Within r²SCAN+U, LiMnF₄ [P2₁/c] (absolute temperature 300 K) is found to have a lattice thermal conductivity of 2.9 W/(m K), an isotopically pure lattice thermal conductivity of 2.9 W/(m K), a lattice thermal conductivity in 100 nm grains of 2.6 W/(m K), a lattice thermal diffusivity of 0.92 mm²/s, an isochoric heat capacity of 3.13 MJ/(m³ K) and a heat capacity weighted anharmonic linewidth percent of frequency of 6.9.
Zr₂RuAg [P4/mmm] was studied in DFT (r2SCAN), where its interband ε2 (3 eV) equals 13 and its interband ε2 (5 eV) equals 8.9.
Within r²SCAN+U shifted to the HSE06 gap, CsMgMoF₆ [Imma] is found to have a refractive index at 589 nm (along a) of 1.54, a refractive index at 589 nm (along b) of 1.53 and a refractive index at 589 nm (along c) of 1.53.
In₂Ga₃Al₂As₇ [R3m] was studied in DFT (r2SCAN) (remark: without LO-TO splitting), where its top optical phonon equals 376 cm-1.
Within r²SCAN+rVV10 with HSE06 band edges, P4₂/mnm RuO₂(100) on a R3̄m KBiS₂(101̄4) substrate (remark: this method failed a lab check: a barrier's change between two metals on one substrate) is found to have an electron barrier of 0.806 eV and a hole barrier of 0.886 eV.
Within DFT (r2SCAN), LaRh [Cmcm] is found to have an interband ε2 (0.5 eV) of 45, an interband ε2 (0.75 eV) of 43, an interband ε2 (1 eV) of 36, an interband ε2 (1.25 eV) of 36, an interband ε2 (1.5 eV) of 33 and an interband ε2 (2 eV) of 27.
Within DFT (r2SCAN), Rb₂Li₂CeO₄ [C2/m] is found to have an elastic constant (C44) of 7.1 GPa, an elastic constant (C55) of 15.2 GPa, an elastic constant (C66) of 51.8 GPa, an elastic constant (C15) of 1.0 GPa, an elastic constant (C25) of 2.6 GPa and an elastic constant (C35) of 8.0 GPa.
Within r²SCAN with HSE06 band edges, In_{Ga} in Cu₃In₂GaSe₆ [C2] (growth conditions giving the lowest defect formation energy) is found to have a formation energy with Fermi level at valence band top (charge 0) of -0.01 eV.
Within DFT (r2SCAN), V_{O} (q = 0) in La(HCO₂)₃ [R3m] (O-rich limit) is found to have a defect formation energy of 5.40 eV.
Mg2SiO4 [P-3m1] (-1.6% biaxial strain in the (0001) plane) was studied in DFT (r2SCAN), where its volume equals 10.1 Å³/atom. When unstrained Mg2SiO4 (Pnma) is measured, the volume is 10.37 Å³/atom (298 K, diffraction).
Within r²SCAN with HSE06 band edges, Si on Ga's site in GaAl3O6 [P-1] (in the growth that favours it most) (remark: further charges may be stable) is found to have a formation energy with Fermi level in mid gap of -0.16 eV.
LaScNi2 [R-3m] was studied in DFT (r2SCAN), where its states at the Fermi level equals 0.79 per eV per atom.